First-principles data

monoclinic C2H2Cl4 in P21/c (at 1 gigapascals) was studied in HSE06+D3(BJ), where its theoretical smallest direct gap equals 6.648 eV.

Within HSE06, wurtzite zinc selenide in P63mc (+2% (11-20) biaxial strain, out-of-plane dimension fixed) is found to have a theoretical smallest direct gap of 2.212 eV. As measured, unstrained ZnSe (wurtzite, P63mc) has a band gap of 2.8 eV.

monoclinic gallium niobate (GaNbO4) in C2/m was studied in SCAN, where its theoretical smallest direct gap equals 4.233 eV.

monoclinic SrMg3PbN4 in Cm (-1.5% [001] uniaxial strain) was studied in HSE06, where its theoretical smallest direct gap equals 1.382 eV.

monoclinic C7H6N2 in P21 was studied in rVV10, where its theoretical smallest direct gap equals 3.334 eV.

trigonal MgCd2S3 in P-3m1 was studied in r²SCANh, where its theoretical smallest direct gap equals 2.608 eV.

Within HSE03, stannite-type CZTS (+2.25% [110] uniaxial strain) is found to have a theoretical smallest direct gap of 1.022 eV.

Within SG4, triclinic Ag2HgGeTeSSe2 in P1 is found to have a theoretical smallest direct gap of 0.185 eV.

The (100) surface plane of tetragonal AgBGeO4 in I-4 (slab thickness = 9.7 Å) was studied in HLE17, where its theoretical smallest direct gap equals 3.039 eV.

Within GW (G₀W₀@r²SCAN), LiAg2PSe4 in I-4 (on the lattice of LiAg2SbSe4) is found to have a theoretical smallest direct gap of 2.135 eV.

Within HSE06, tetragonal In4AlP3As2 in I-4m2 (lattice fixed to that of In4AlP3Sb2) is found to have a theoretical smallest direct gap of 0.812 eV.

rhombohedral Cd2Zn2SSe3 in R3m was studied in PBEsol, where its theoretical smallest direct gap equals 0.550 eV.

Within SCAN+rVV10, CaAg2S2 in P-3m1 is found to have a theoretical smallest direct gap of 1.239 eV.

Within r2SCAN, scheelite-type yttrium orthovanadate (under uniaxial strain of +2% in the [001] direction, other dimensions fixed) is found to have a theoretical smallest direct gap of 3.178 eV. In experiments on unstrained YVO4 (zircon, I41/amd), the band gap is 3.8 eV (single crystal, optical absorption and reflectance).

Within GW (G₀W₀@r²SCAN), monoclinic SnIBr2 in C2/m (-1% (001) biaxial strain) is found to have a theoretical smallest direct gap of 4.295 eV.

The (001) surface plane of monoclinic CsI4 in P21/c (slab thickness = 10.2 Å) was studied in HSE06, where its theoretical smallest direct gap equals 2.806 eV.